{"formula": "Ba2CaCo2O6", "sg": "R-3m", "xc": "r2SCAN+U", "distance to the convex hull [meV/atom]": 82, "volumetric mass density [g/cc]": 4.79}
{"formula": "Ca4Al6WO16", "sg": "I-43m", "xc": "HSE", "computed bandgap [eV]": 5.54}
{"formula": "K₂Ti(IO₃)₆", "sg": "R3̄, #148", "xc": "r²SCAN", "computed minimum direct energy gap [eV]": 3.14, "computed band gap with SOC [eV]": 3.01}
{"formula": "SrCaCdP₂", "sg": "Cmc2₁, #36", "xc": "r2SCAN+rVV10", "hole effective mass along a [m_e]": 0.44, "m_h* (∥ c) [m_e]": 0.60, "b-axis hole mass m_h,b [m_e]": 0.73}
{"formula": "Sr₂LaYS₄", "sg": "P2/m, #10", "xc": "r2SCAN+rVV10", "Drude plasma energy ħΩ_p [eV]": 4.04, "v_F,rms [×10⁵ m/s]": 6.42, "electrical resistivity times electron MFP [×10⁻¹⁶ Ω m²]": 20.4, "minimum unscreened plasma frequency [eV]": 3.58, "maximum plasma frequency [eV]": 4.38, "ρλ product along the best axis [×10⁻¹⁶ Ω m²]": 18.0}
{"formula": "Ba2AgSi3", "sg": "Fddd", "xc": "r2SCAN+SOC", "hole-band spin splitting [meV]": 0.00, "linear-in-k valence-band spin-splitting parameter [eV Å]": 0.00, "spin-splitting energy ΔE (CB) [meV]": 0.00, "conduction band spin splitting parameter α_c [eV Å]": 0.00}
{"formula": "MgHf₃CN₃", "sg": "Pm3̄m, #221", "xc": "r²SCAN", "bulk elastic modulus [GPa]": 249}
{"formula": "Au4Ga3", "sg": "I4/mmm", "case": "(110) surface, ending in Au4Ga3 over Au4Ga3", "xc": "r²SCAN", "work function φ [eV]": 4.67}
{"formula": "CaGa₂Al₆", "sg": "P4/mmm, #123", "xc": "r²SCAN", "worst-axis ρ_0λ [×10⁻¹⁶ Ω m²]": 19.9}
{"formula": "K₂Li₂US₄", "sg": "C2/m, #12", "xc": "r²SCAN", "distance to the convex hull [meV/atom]": 5, "E_coh per atom [eV per atom]": 4.14, "volumetric mass density [g/cc]": 3.60, "DFT+SOC formation energy [eV per atom]": -1.678}
{"formula": "C13H19NO", "sg": "Cc", "xc": "r2SCAN+rVV10 shifted to the HSE06 gap", "direct absorption edge (α = 1 μm⁻¹) [eV]": 5.74, "computed onset–gap separation (E_onset − E_gap) [eV]": 0.02, "direct absorption edge (α = 10 μm⁻¹) [eV]": 5.95, "direct absorption coefficient at 589 nm [per μm]": 0.00, "maximum theoretical PV efficiency for a 0.5-micrometer-thick absorber (direct absorption only) [%]": 0.0}
{"formula": "MgZrZnGa(100) surface", "sg": "Pmmm, #47", "case": "terminated by MgZr over ZnGa and, on the other side, terminated by ZnGa over MgZr", "xc": "r²SCAN", "mean surface energy γ [J/m²]": 1.82, "average tensile surface stress (τ_11 + τ_22)/2 [N/m]": -0.3}
{"formula": "Mn₂Fe₂BSb₂", "sg": "I4/m, #87", "xc": "r²SCAN", "maximum local magnetic moment [μB]": 3.05, "magnetisation μ_0M [T]": 1.21, "modulus of the electron spin polarization P(E_F) [%]": 22, "min(E_non-FM) − E_FM [meV per magnetic atom]": 28}
{"formula": "CsCeAgSe₃", "sg": "P2₁/m, #11", "xc": "r2SCAN+SOC", "hole-band spin splitting [meV]": 0.00, "linear-in-k valence-band spin-splitting parameter [eV Å]": 0.00, "spin-splitting energy ΔE (CB) [meV]": 0.00, "conduction band spin splitting parameter α_c [eV Å]": 0.00}
{"formula": "KCuHfSe2S", "sg": "Cmcm", "xc": "r²SCAN", "normalized first moment of the occupied Se 4p projected density of states about the VBM [eV]": -3.07, "S 3p orbital occupancy per atom": 4.9, "normalized first moment of the occupied S 3p projected density of states about the VBM [eV]": -3.84}
{"formula": "ordered Ba₀.₅Ca₀.₅CoF₄", "sg": "P1̄, #2", "xc": "r2SCAN+U", "Néel temperature T_N [K]": 5.7, "mean-field estimate of the ordering temperature [K]": 22, "Curie-Weiss temperature θ_CW [K]": -23, "spin-wave bandwidth [meV]": 3.9, "fastest spin-wave speed [km/s]": 2.2, "lowest magnon propagation speed [km/s]": 0.31}
{"formula": "Ca2GeTe3", "sg": "Immm", "xc": "r2SCAN+rVV10", "pressure derivative of the band gap [meV/GPa]": -11.2, "computed ∂E_g/∂(ln V) [eV]": 0.50, "computed V(∂E_g^dir/∂V) [eV]": 0.46, "bulk modulus −V(∂P/∂V) [GPa]": 45.0}
{"formula": "Ni₂RuZnC", "sg": "P4/mmm, #123", "xc": "r²SCAN", "worst-axis ρ_0λ [×10⁻¹⁶ Ω m²]": 58.7}
{"formula": "ferroelectric orthorhombic hafnia", "case": "Ta_Hf–Hᵢ center", "xc": "HSE", "remark": "some electrons of Ta_Hf–H_i(-6) may be the host's own; Ta_Hf–H_i(-6) may not be converged; shallow levels aren't counted", "lower limit of the stable charge-state range [e]": -6}
{"formula": "ordered Hg₀.₅Cd₀.₂₅Zn₀.₂₅S", "sg": "I4̄2m, #121", "case": "point defect Cr_Zn, in the growth environment that most promotes this defect", "xc": "r2SCAN with HSE06 band edges", "remark": "further charges may be stable", "E_form (E_F at midgap) [eV]": 0.89}
{"formula": "Mn₄FeGa", "sg": "C2/m, #12", "xc": "r²SCAN", "bulk elastic modulus [GPa]": 99}
{"formula": "BaVMoO6", "sg": "C2", "xc": "r2SCAN+U", "magnetisation μ_0M [T]": 0.089}
{"formula": "Tb2O3", "sg": "Ia-3", "experimental value": "highest zone-centre phonon = 576.4 cm⁻¹ (C-type cubic bixbyite, Raman scattering)", "xc": "r²SCAN", "remark": "without LO-TO splitting", "highest-frequency Γ mode without LO–TO splitting [cm-1]": 589}
{"formula": "Ni2AgCuIn2", "sg": "P3m1", "xc": "MACE-MPA-0 (machine-learned potential)", "volume [Å^3/atom]": 15.6}